DFT results

At the r2SCAN+rVV10 and r2SCAN level, WMoSeS3 (P3m1) shows a phonon frequency ω of the mode with the highest Raman intensity of 248 cm⁻¹, a percent of the area under the Raman spectrum due to the strongest band of 30, a Raman efficiency dS/dΩ of the most intense line of 1500 ×10⁻⁹ per cm per sr, a total Raman scattering efficiency of 4900 ×10⁻⁹ per cm per sr and an average ion-clamped dielectric constant of 11.56.
At the r2SCAN level, the Ru-Au-Zn compound RuAu2Zn5 (I4/mmm) shows an absorptive part of the interband relative permittivity at 0.5 eV of 46, an absorptive part of the interband relative permittivity at 0.75 eV of 15, an absorptive part of the interband relative permittivity at 1 eV of 24, an absorptive part of the interband relative permittivity at 1.25 eV of 23, an absorptive part of the interband relative permittivity at 1.5 eV of 22 and an absorptive part of the interband relative permittivity at 2 eV of 17.
At the PBEsol level, the magnesium lanthanum palladium silicide MgLaPdSi2 (I-4m2) shows a lowest zone-center optical phonon frequency (negative if imaginary) of 116.3 cm⁻¹, a 300 K lattice-scattering resistivity in the basal plane of 14.17 micro-ohm cm, a c-axis electron-phonon resistivity at room temperature of 20.20 micro-ohm cm, a λ_e-ph of 0.198 and a mean free path of electrons at room temperature of 15.16 nm.
At the r2SCAN with HSE06 band edges level, antisite S on the Se sublattice in Cu2In2SeS3 (C2) (growth conditions most conducive to defect formation) shows a formation energy (charge 0, Fermi level at VBM) of -0.01 eV.
At the r2SCAN+U level, the magnesium vanadium oxide Mg4VO5 (I4/m) (at T = 300 K) shows an a-axis κ_ph within one 100 nm crystallite of 18 W m⁻¹ K⁻¹, a b-axis lattice thermal conductivity of a single 100 nm grain of 18 W m⁻¹ K⁻¹ and an intragranular κ_lat along the c axis (grain size 100 nm) of 18 W m⁻¹ K⁻¹.
At the AMSET without the carriers' screening of phonons (r2SCAN's bands fitted to HSE06's, with spin-orbit coupling) level, Ga2SiS (I-42d) (temperature: 900, bands: hse06, carriers: holes, doping: 19) shows an AMSET-calculated hole mobility μ_h at 900 K of 13 cm2/V·s, an AMSET hole mobility along the second-best axis at 900 K of 13 cm2/V·s, a polar optical phonon (POP) fraction of intrinsic hole scattering at 900 K of 87 %, an inverse hole lifetime due to polar phonons in the impurity-free crystal at 900 K of 133.2 per ps, a hole drift mobility μ computed using AMSET at a carrier density of 10¹⁹ cm⁻³ and 900 K of 11 cm2/V·s and a p-type conductivity at p = 10¹⁹ cm⁻³ and 900 K (AMSET) of 18 S/cm.
At the r2SCAN level, the Sc-Zr-Au-Zn compound ScZrAu2Zn2 (P-3m1) shows an absorptive part of the interband relative permittivity at 0.5 eV of 51, an absorptive part of the interband relative permittivity at 0.75 eV of 41, an absorptive part of the interband relative permittivity at 1 eV of 32, an absorptive part of the interband relative permittivity at 1.25 eV of 19, an absorptive part of the interband relative permittivity at 1.5 eV of 18 and an absorptive part of the interband relative permittivity at 2 eV of 18.
According to r2SCAN+rVV10, the cesium lithium thorium bromide CsLiThBr6 (P-31c) has an E_hull of 54 meV atom⁻¹, a cohesive energy of 3.88 eV/atom, a calculated density of 3.94 g/cm3 and a formation enthalpy with spin-orbit coupling of -1.923 eV/atom.
At the r2SCAN level, the Co-Pt compound CoPt5 (P4/mmm) (remark: metallic, and in good metals electrons carry most of the heat) shows a carrier thermal conductivity LσT at room temperature calculated with PBEsol of 61 W m⁻¹ K⁻¹, a Pugh ratio (K/G) of 3.21, a P-wave velocity V_P of 4.29 km s⁻¹, a shear sound velocity of 2.01 km s⁻¹, an average sound velocity of 2.26 km s⁻¹, a Debye temperature (Θ_D) of 275 K and a minimum lattice thermal conductivity of 0.77 W m⁻¹ K⁻¹.
At the HSE06 level, MgPtAu2O4 (P2/m) shows a formation energy of -0.92 eV/atom.
At the r2SCAN level, Zr2Ta3Si4 (P21/c) shows a density of states at the Fermi level of 0.30 per eV per atom.
According to r2SCAN+D3(BJ), 1T-HfSe2 (P-3m1) (-0.75% biaxial strain in the (0001) plane) has a calculated lowest direct band-gap energy E_dir of 1.762 eV. Experiment gives unstrained HfSe2 (1T, P-3m1) a smallest direct gap of 2.02 eV (reflectivity).
At the r2SCAN+rVV10 level, the barium nickel antimonide BaNiSb2 (Fmm2) shows an absorptive part of the interband relative permittivity at 0.5 eV of 44, an absorptive part of the interband relative permittivity at 0.75 eV of 30, an absorptive part of the interband relative permittivity at 1 eV of 16, an absorptive part of the interband relative permittivity at 1.25 eV of 13, an absorptive part of the interband relative permittivity at 1.5 eV of 16 and an absorptive part of the interband relative permittivity at 2 eV of 12.
At the r2SCAN level, the La-Cu-Au compound La3CuAu2 (Cmmm) shows a G of 20.6 GPa, a Young's modulus of 55.9 GPa, a Poisson's ratio of 0.36, a calculated density of 9.27 g/cm3, a bulk modulus B of 65.0 GPa and an elastic anisotropy (universal index) of 0.00.
According to r2SCAN, an Al substitutional on Mg neighboring an Al substitutional on Mg in rocksalt magnesia (remark: at or just beyond a band edge in HSE06) has a (2+/0) transition level above the valence band of 6.09 eV.
According to HSE06, a neutral In vacancy (next to 1 As, 2 In and 3 Sb) in In3AsSb2 (P1) (36-atom cell, from the pure elements) (remark: doubtful: it includes the strain energy of another functional's geometry) has a defect formation enthalpy ΔH_f of -0.02 eV.
According to r2SCAN, the (102) face of zirconium copper phosphide Zr4CuP (P4/mcc) has a WF of 3.46 eV.
According to r2SCAN+rVV10 with dielectric-dependent hybrid r2SCAN band edges, I-42d CuInSe2(103) on I-42d CuAlTe2(103), fit 2 (remark: not checked against measurements) has a VBO (film relative to the substrate) of -0.23 eV and a CBO (film relative to the substrate) of -1.69 eV.
At the PET-OMat-S+D3(BJ) (machine-learned potential) level, a freestanding sheet of tungsten molybdenum sulfide WMo4S10 (Cm) (2-layer slab) shows an energy of cleavage of 0.51 J/m2.
At the r2SCAN level, Tb3NS3 (Pnma) shows a √⟨u_a²⟩ of Tb at 298 K of 0.083 angstrom, a square root of the b-axis mean-square displacement of Tb at 298 K of 0.074 angstrom, an rms thermal displacement of Tb atoms parallel to c at 298 K of 0.085 angstrom, a √⟨u_a²⟩ of N at 298 K of 0.083 angstrom, a square root of the b-axis mean-square displacement of N at 298 K of 0.078 angstrom and an rms thermal displacement of N atoms parallel to c at 298 K of 0.078 angstrom.
According to optB88-vdW, the Sr-Pd-Ga compound Sr2PdGa3 (Pmm2) (remark: doubtful: it relaxed to a cell whose proportions differ from the given one's by over 8%) has a density of states within about 0.2 eV of the Fermi energy of 0.625 states/eV per atom.
At the HSE06 level, the sodium strontium lanthanum sulfide NaSr2LaS4 (P2/m) shows a calculated smallest direct gap of 2.61 eV and a calculated E_g^SOC of 2.59 eV.
According to N12, the Cu-Pt-Al compound CuPtAl2 (Cmmm) (fixed IrPtAl2 cell) has a density of states within about 0.2 eV of the Fermi energy of 0.256 states/eV per atom and an average v_F of 8.508 10⁵ m/s.
At the PET-OMat-S (machine-learned potential) level, a neutral vacant In site in Ca-Ag-In compound CaAg5In (I-4m2) (28-atom host supercell, chemical potentials taken from the elemental phases) shows a defect formation enthalpy ΔH_f of 1.43 eV.